Simulation summary

PET-MAD-S 1.6 (machine-learned potential) gives ordered In0.5Ga0.5P (P3m1) a V/N of 22.9 Å^3/atom.
r2SCAN+rVV10 gives Rb5H4Cl (P4/m) a V/N of 24.1 Å^3/atom.
r2SCAN+U+rVV10 gives vanadium(III) bromide (Fddd) a V/N of 27.5 Å^3/atom.
r2SCAN meta-GGA gives Ba2CuOsO6 (I4/mmm) a V/N of 13.3 Å^3/atom.
r2SCAN meta-GGA predicts that Ti2MoSn (Fm-3m) has a V/N of 17.0 Å^3/atom.
r2SCAN meta-GGA predicts that Na3Al2O4F (R-3m) has a V/N of 9.7 Å^3/atom.
As measured, NaRhO2 (R-3m) has a volume of 10.75 Å³/atom (diffraction). PET-OMat-S (machine-learned potential) gives O3-NaRhO2 (R-3m) a V/N of 11.1 Å^3/atom.
DFT (PBEsol) predicts that Nb3Mo (Fm-3m) has a V/N of 16.8 Å^3/atom.
r2SCAN meta-GGA gives GdMoB2 (Pnma) a V/N of 13.4 Å^3/atom.
Experimentally, unstrained Rb2S (Fm-3m) has a volume of 37.31 Å³/atom (diffraction). PW91 predicts that antifluorite rubidium sulphide (Fm-3m) ([001] axis strained uniaxially by +0.75%) has a V/N of 39.7 Å^3/atom.
DFT (PBEsol) predicts that H-phase Ti2AlN has a V/N of 12.9 Å^3/atom.
r2SCAN meta-GGA gives half-Heusler HfIrSb a V/N of 20.8 Å^3/atom.
r2SCAN+rVV10 gives La(OH)3·5H2O (P1) a V/N of 8.6 Å^3/atom.
As measured, Au (Fm-3m) has a volume of 16.96 Å³/atom (diffraction). DFT (PBEsol) gives gold (Fm-3m) a V/N of 17.0 Å^3/atom.
DFT (PBEsol) predicts that Ga3NP2 (I-4m2) ((001) in-plane biaxial strain of -0.75%) has a V/N of 16.7 Å^3/atom.
HSE06 hybrid DFT gives MgZnB4C4 (P2/m) a V/N of 9.2 Å^3/atom.
As measured, NaNO3 (R-3c) has a volume of 12.50 Å³/atom (diffraction). DFT-LDA gives nitratine (sodium nitrate) (R-3c) a V/N of 11.4 Å^3/atom.
DFT (PBEsol) predicts that Ta2W3 (R-3m) has a V/N of 16.4 Å^3/atom.
r2SCAN+rVV10 gives EuPtBi (F-43m) a V/N of 26.5 Å^3/atom.
r2SCAN+U predicts that NaAgFe2O4 (P21) has a V/N of 13.8 Å^3/atom.
r2SCAN meta-GGA gives La2Ni12Zn5 (R32) a V/N of 13.4 Å^3/atom.
DFT (PBE) predicts that ScIrSn (P-62m) has a V/N of 19.1 Å^3/atom.
optB86b-vdW predicts that InGaSe3 (P-3m1) has a V/N of 26.0 Å^3/atom.
As measured, KAu2 (P63/mmc) has a volume of 22.34 Å³/atom (diffraction). PBE+D3 gives KAu2 (P6/mmm) a V/N of 26.9 Å^3/atom.